When triclinic NNaO3 [P-1] (start: r²SCAN) is calculated with GW (G0W0@r²SCAN), the theoretical band-gap energy is 7.9 eV.

When Rb3TbF6 [R3] is calculated with r2SCAN meta-GGA, the crystallographic density Dx is 4.10 g/cm³ and the energy above the convex hull of competing phases is 29 meV atom⁻¹.

When orthorhombic MoSi4W [Cmmm] is calculated with r2SCAN meta-GGA, the Hill-averaged shear modulus GH is 202.5 GPa, the polycrystalline Young's modulus (Hill) is 468.0 GPa, the direction-averaged Drude plasma frequency is 2.513 eV, the orientationally averaged ρλ figure of merit is 55.03 10⁻¹⁶ Ω m², the Poisson's ratio from the Hill-averaged bulk and shear moduli is 0.156 and the longitudinal sound velocity vl (polycrystalline) is 7.827 km/s.

When Zn4Ge3Mo3O16 [Pmc21] is calculated with r2SCAN meta-GGA, the magnetization M is 0.0 μ_B/atom.

We ran DFT (PBE) on tetragonal N2Sr2Zn [I4/mmm] and found that its magnetization M is 0.0 μ_B/atom.

We ran DFT (PBE) on rhombohedral GeMn3O6 [R3] and found that its cell volume per atom is 10 Å³ per atom.

When hexagonal N2TiZr [P-6m2] (fixed ZrMoN2 cell) is calculated with DFT (PBEsol), the density of states N(E) averaged over approximately EF ± 0.2 eV is 0.401 states/eV per atom, the Fermi-surface average of vF is 3.969 10⁵ m/s, the direction-averaged Drude plasma frequency is 4.569 eV, the bare in-plane plasma frequency ωp,ab is 3.938 eV, the ωp ∥ c is 5.624 eV and the orientationally averaged ρλ figure of merit is 11.48 10⁻¹⁶ Ω m².

When Lu2Sn2O7 [Fd-3m] (temperature: 300, mass of: Lu, mass: 45.0) is calculated with Boltzmann equation in r²SCAN, with Lu's mass set to 45, the average lattice thermal conductivity at 300 K (BTE, r2SCAN) with the atomic mass of one element changed is 4.04 W/m-K, the maximum directional κL at 300 K from the r2SCAN phonon Boltzmann transport equation with one element's mass modified is 4.04 W/m-K, the r2SCAN BTE phonon thermal conductivity κph in the direction of poorest heat conduction at 300 K, with one element assigned a different mass is 4.04 W/m-K, the κ_lat anisotropy ratio (max/min) at 300 K from the r2SCAN phonon BTE with mass substitution on a single element is 1.00, the mean phonon thermal conductivity of the isotopically pure crystal at 300 K from the Boltzmann transport equation in r2SCAN, with the mass of one element altered is 4.05 W/m-K and the mean relative phonon linewidth at 300 K (BTE, r2SCAN, one element's mass changed) is 5.8 %.

When cubic HgSc2Se4 [Fd-3m] is calculated with HSE06 hybrid DFT, the theoretical minimum vertical gap between the valence and conduction bands is 0.54 eV.

We ran a learned potential, on a structure that the potential relaxed and DFT didn't on Zn2MnPI3 [Pmm2] and found that its equilibrium volume V0 from ML force field relaxation only (no DFT relaxation) is 29.49 Å³ per atom, its E_f (MLIP energy and geometry, not DFT-relaxed) is -0.570 eV per atom and its ΔE_MLIP vs. competing phases (MLIP-relaxed, not DFT-relaxed) is 75 meV atom⁻¹.

When trigonal I10La6Pd [P-3m1] is calculated with r²SCAN+rVV10, the crystallographic density Dx is 5.53 g/cm³, the energy above the convex hull of competing phases is 14 meV atom⁻¹, the E_coh is 4.15 eV per atom and the total density of states (TDOS) at EF is 0.17 per eV per atom.

When LiMgPdSn [F-43m] is calculated with r²SCAN+rVV10, the formation energy per atom is -0.6 eV per atom.

When cubic Bi3SbSc4 [Pm-3m] is calculated with DFT (PBEsol), the theoretical band-gap energy is 0.0 eV.

When NiAs-type NiTe [P63/mmc] is calculated with r²SCAN+rVV10, the formation energy per atom is -0.2 eV per atom. In the lab, NiTe (P63/mmc) shows a formation enthalpy of -37.6 kJ/mol (NiAs type, 298 K).

When trigonal Fe5InO9 [P321] is calculated with r2SCAN meta-GGA, the crystallographic density Dx is 5.69 g/cm³, the energy above the convex hull of competing phases is 46 meV atom⁻¹ and the E_coh is 5.09 eV per atom.

When pyrite-type OsS2 [Pa-3] is calculated with r2SCAN meta-GGA (remark: doubtful: the gap is so narrow that the bands may be crossed or inverted), the theoretical minimum direct band gap is 0.375 eV.

When BP–BAs alloy (40% BAs) doped with Be to 10^16.8 cm⁻³, grown at 900 °C, anion share 0 and a hydrogen partial pressure of 10^−3 bar, with a post-growth anneal at 575 °C is calculated with VASP (PBEsol with hybrid band edges) (remark: in holes, at the solubility limit), the base-10 logarithm of the doping limit per cm³ is 18.50.

We ran r2SCAN meta-GGA on tetragonal Mg2SSe [P-4m2] and found that its high-frequency relative permittivity is 4.01, its lowest Γ-point optical vibrational wavenumber is 108 cm-1 and its highest Γ-point phonon frequency including LO–TO splitting is 394 cm-1.

We ran HSE06 hybrid DFT on tetragonal AlNaS2 [I-42d] and found that its theoretical minimum vertical gap between the valence and conduction bands is 4.77 eV.

When W2TcAlSi5 [P4/nmm] is calculated with r2SCAN meta-GGA, the crystallographic density Dx is 8.71 g/cm³, the energy above the convex hull of competing phases is 3 meV atom⁻¹, the E_coh is 5.89 eV per atom and the total density of states (TDOS) at EF is 0.06 per eV per atom.

When orthorhombic Ge4Ir2PaY [Immm] is calculated with r2SCAN meta-GGA, the crystallographic density Dx is 10.81 g/cm³, the E_coh is 5.84 eV per atom and the total density of states (TDOS) at EF is 0.383 per eV per atom.

When tetragonal IrLiSi4 [I4/mcm] is calculated with r2SCAN meta-GGA, the energy above the convex hull of competing phases is 69 meV atom⁻¹ and the total density of states (TDOS) at EF is 0.06 per eV per atom.

We ran PBE+D3(BJ) on a two-dimensional structure of O1-NiO2 (3-layer slab) and found that its cleaving energy is 0.3 J/m^2.

When a sheet of 2H-WS2 [P63/mmc] (1 layer) is calculated with revPBE, the theoretical band-gap energy is 1.9 eV. In experiments on WS2 (monolayer, P63/mmc), the band gap is 2.41 eV (monolayer, 20 K, reflectance contrast spectroscopy).

When trigonal Gd15O20Se4Y [P3m1] is calculated with r2SCAN meta-GGA, the crystallographic density Dx is 8.01 g/cm³, the energy above the convex hull of competing phases is 30 meV atom⁻¹ and the E_coh is 6.79 eV per atom.

We ran r²SCAN+U on ScCrO3 [R-3] and found that its theoretical minimum vertical gap between the valence and conduction bands is 3.30 eV.

When hexagonal Mn2Ni3Si [P63/mmc] is calculated with r2SCAN meta-GGA, the site magnetic moment (max.) is 3.88 Bohr magnetons, the saturation magnetization is 0.00 T, the absolute spin polarisation at the Fermi level is 0.0 % and the energy of the lowest non-ferromagnetic order relative to the ferromagnetic state is -24 meV per magnetic atom.

When hexagonal O25Sr10V6 [P-6] (element: O) is calculated with r2SCAN meta-GGA, the average O 1s screening shift is 1.52 eV.

When orthorhombic GaLi7Si2 [Amm2] is calculated with a learned potential, on a structure that the potential relaxed and DFT didn't, the equilibrium volume V0 from ML force field relaxation only (no DFT relaxation) is 14.49 Å³ per atom, the E_f (MLIP energy and geometry, not DFT-relaxed) is -0.269 eV per atom and the ΔE_MLIP vs. competing phases (MLIP-relaxed, not DFT-relaxed) is 18 meV atom⁻¹.

When WSe2 doped to 10^19.8 cm⁻³ with titanium and grown at 1100 °C with the anion chemical potential a fraction 0.76 of the way from the anion-poor to the anion-rich limit is calculated with VASP (PBEsol), the acceptor ionization energy is 0.195 eV, the log10 concentration at the solubility limit (at./cm³) is 19.88 and the solute supersaturation Δμ is -0.0375 eV.

When cubic HNi2 [Pn-3m] is calculated with r2SCAN meta-GGA, the formation energy per atom is 0.1 eV per atom. In experiments on NiH0.5 (alloy), the formation enthalpy is -2.2 kJ/mol, or -0.0152 eV/atom (298 K, calorimetry).

When tetragonal Al2AsSb [P-4m2] is calculated with SCAN, the hole effective mass (harmonic mean over directions) is 0.212 m_0.